Calculated properties

orthorhombic LuFeO3 [Pnma] by HSEsol => mean atomic volume 11 Å³ per atom; vs observed: volume = 10.94 Å³/atom (diffraction)
TlBi2 [P6/mmm] by r2SCAN+rVV10 => mean atomic volume 31 Å³ per atom
Rb2NaAgTiSe4 [C222] by r2SCAN => mean atomic volume 32 Å³ per atom
H3GaNF3 [Aem2] by PET-OMat-S+D3(BJ) (machine-learned potential) => mean atomic volume 9 Å³ per atom; vs observed: volume = 9.14 Å³/atom (diffraction)
CdSn4Se5 [I4/m], -1.5% biaxial strain in the (001) plane by PBEsol => mean atomic volume 25 Å³ per atom
SrGdYO4 [Pnma], random mixed crystal by r2SCAN => mean atomic volume 15 Å³ per atom
Ca2Pd(PO4)2 [C2/m] by r2SCAN => mean atomic volume 13 Å³ per atom
Fe1−xMox (x = 0.75) [Im-3m], random mixed crystal by r2SCAN => mean atomic volume 15 Å³ per atom
Tl3TmBi2Te6 [C2/m] by r2SCAN+rVV10 => mean atomic volume 34 Å³ per atom
ordered Mg0.5Cd0.5SnPAs [P1] by PBEsol => mean atomic volume 26 Å³ per atom
LiInS2 [P3m1] by AM05 => mean atomic volume 21 Å³ per atom; vs observed: LiInS2 (Pna21): volume = 22.43 Å³/atom (diffraction)
Zr6SnBi [Amm2] by r2SCAN => mean atomic volume 23 Å³ per atom
Sc4AgS2 [Cmcm] by r2SCAN => mean atomic volume 20 Å³ per atom
Ag2CaCl4 [C2/m] by vdW-DF3-opt2 => mean atomic volume 25 Å³ per atom
Cs2KGaI4 [P2/m] by r2SCAN+rVV10 => mean atomic volume 47 Å³ per atom
Bi2Sb2S3 [R-3m] by vdW-DF3-opt2 => mean atomic volume 27 Å³ per atom
Hf6CN2 [P-31m] by r2SCAN => mean atomic volume 16 Å³ per atom
Cs2PdC2 [P-3m1] by r2SCAN => mean atomic volume 29 Å³ per atom; vs observed: volume = 29.02 Å³/atom (diffraction)
VNi3Se4 [Imm2] by PBEsol => mean atomic volume 18 Å³ per atom
EuMg2SiGe [Cmcm] by PBEsol => mean atomic volume 21 Å³ per atom
ordered HgS0.375Se0.125Te0.5 [P3m1] by PBEsol => mean atomic volume 30 Å³ per atom
ordered Mg0.8Zn0.2In [P-1] by r2SCAN => mean atomic volume 22 Å³ per atom
BaNiTeO6 [P312] by r2SCAN+U => mean atomic volume 14 Å³ per atom
ordered Ga0.5Al0.5N [Pmc21] by r2SCAN => mean atomic volume 11 Å³ per atom